Lattice constant a, by material and method

LiCdFeF6 (P-31c)
- expt.: 5.118 Å (LiCaAlF6 type)
- calculated, PBE+U: 5.204 Å

L11 PtCu
- expt.: 2.7 Å (L1_1 (rhombohedral, ordered))
- calculated, r²SCAN: 2.717 Å
- calculated, PBEsol: 2.701 Å
- calculated, PBE: 2.736 Å

Zr2Ni2Sn (P42/mnm)
- expt.: 7.032 Å (single crystal, single-crystal X-ray diffraction)
- calculated, r²SCAN: 7.065 Å

LaRu3Si2 (P6/mmm)
- expt.: 5.676 Å (powder XRD at room temperature)
- calculated, PBEsol: 5.623 Å
- calculated, PBE: 5.689 Å

Sc2Sb (P4/nmm)
- expt.: 4.205 Å (Cu2Sb type)
- expt.: 4.211 Å (293 K, diffraction)
- calculated, r²SCAN: 4.219 Å

B2 LiTl
- expt.: 3.41 Å (β-brass type, measured at 300 K, corrected to 10 K for thermal expansion)
- expt.: 3.42 Å (CsCl type)
- expt.: 3.431 Å (β-brass type, 300 K)
- calculated, r²SCAN: 3.453 Å
- calculated, PBEsol: 3.418 Å

V3Ni (Pm-3n)
- expt.: 4.712 Å (Cr3Si type (A15))
- calculated, PBEsol: 4.61 Å
- calculated, PBE: 4.668 Å
- calculated, r²SCAN: 4.641 Å

UB2 (P6/mmm)
- expt.: 3.136 Å (AlB2 type)
- expt.: 3.13 Å (AlB2 type)
- calculated, HSE06+D3: 3.04 Å
- calculated, HSE06: 3.1 Å
- calculated, revPBE+D3: 3.031 Å
- calculated, LDA: 3.027 Å
- calculated, PBEsol: 3.054 Å
- calculated, PBE: 3.085 Å
- calculated, r²SCAN: 3.077 Å
- calculated, BLYP: 3.124 Å